r²SCAN predicts that Li3PaS4 in P2/c has an energy above the convex hull of 0.0 meV per atom, an atomisation energy per atom of 4.56 eV per atom, a density of 4.06 g/cm³ and a ΔH<sub>f</sub> (incl. SOC) of -1.703 eV per atom.
HSE gives an Y–Al defect pair (Y<sub>Ti</sub>–Al<sub>Ti</sub>) in anatase titanium(IV) oxide a net spin moment at charge 0 of 0 Bohr magnetons and a net spin moment at charge -2 of 0 Bohr magnetons.
QSGW gives alpha-silver gallate in R-3m (+2% axial strain in the [11-20] direction) a calculated energy gap of 2.82 eV. Experimentally, unstrained AgGaO2 (α, R-3m) has a band gap of 2.4 eV.
r²SCAN gives TaVGaC in P6<sub>3</sub>mc a J<sub>s</sub> of 0.071 T and an electron spin polarisation at ε<sub>F</sub> of -12 %.
HSE predicts that CsRbMg<sub>2</sub>Sb<sub>2</sub> in P4mm has a hole eff. mass (directional harmonic avg.) of 0.490 m_e, a VRH shear modulus G of 12.51 GPa, an E<sub>VRH</sub> of 30.70 GPa, a c<sub>11</sub> of 49.43 GPa, a c<sub>12</sub> of 6.90 GPa and a c<sub>13</sub> of 10.68 GPa.
r2SCAN+rVV10 predicts that Na<sub>2</sub>U<sub>2</sub>HfSe<sub>6</sub> in C2/m has an electric field gradient (EFG) V<sub>zz</sub> at sodium nuclei of -0.21 ×10²¹ V/m², a quadrupole asymmetry parameter for sodium of 0.08, a size of the Na NMR quadrupolar coupling C<sub>Q</sub> of 0.519 MHz, a highest-frequency Na NQR line of 0.260 MHz, an electric field gradient (EFG) V<sub>zz</sub> at hafnium nuclei of -5.21 ×10²¹ V/m² and a quadrupole asymmetry parameter for hafnium of 0.57.
r²SCAN gives Ho<sub>2</sub>Al<sub>2</sub>Ge<sub>3</sub> in C2/m an incompressibility of 78 GPa.
r²SCAN gives Ca<sub>2</sub>Zn<sub>4</sub>InGa<sub>3</sub> in P-4m2 a color coordinate L* of 80, a CIELAB a* (+ red, − green) of -4, a CIELAB yellow-blue coordinate b* of 2 and a C* value in CIELAB color space of 4.
HSE gives pseudobrookite iron(III) titanate a calculated smallest direct gap of 3.56 eV. Measurements on Fe2TiO5 (alloy, Cmcm) find a smallest direct gap of 2.16 eV (diffuse reflectance).
r²SCAN predicts that Y2CrAgC in P4/mmm has a mean Bader charge on yttrium atoms of 1.69 e, a mean Bader charge on chromium atoms of 0.34 e, a mean Bader charge on silver atoms of -1.63 e and a mean Bader charge on carbon atoms of -2.09 e.
r²SCAN predicts that MoCoGe in Pnma (under an applied pressure of 2 GPa) has a volume of 13.1 Å³ per atom.
r2SCAN with HSE06 band edges gives Ge incorporated on the P sublattice (Ge<sub>P</sub>) in calcium monophosphide (CaP) in P-62m (4h position, fractional coordinates 1/3, 2/3, 0.2, in the growth environment where the defect forms most easily) a charge-state +2 formation energy (E<sub>F</sub> at the VB maximum) of 1.47 eV, a charge-state +1 formation energy (E<sub>F</sub> at the VB maximum) of 0.96 eV, a charge-state 0 formation energy (E<sub>F</sub> at the VB maximum) of 1.11 eV and a charge-state -1 formation energy (E<sub>F</sub> at the VB maximum) of 1.64 eV.
r²SCAN gives Ca<sub>5</sub>CuIn<sub>4</sub> in P4/mmm a color coordinate L* of 80, a CIELAB a* (+ red, − green) of 6, a CIELAB yellow-blue coordinate b* of 3 and a C* value in CIELAB color space of 7.
r²SCAN predicts that CrFe<sub>2</sub>Pd<sub>6</sub> in Fmmm has an average Bader volume of Cr of 10.3 Å^3, an average Bader volume of Fe of 10.6 Å^3 and an average Bader volume of Pd of 16.3 Å^3.
r²SCAN gives Fe5Rh in C2/m a volume of 12.3 Å³ per atom.
r²SCAN gives Ti<sub>10</sub>FeAs<sub>5</sub> in I422 a maximum integrated spin magnetization within an atomic sphere of 1.94 Bohr magnetons.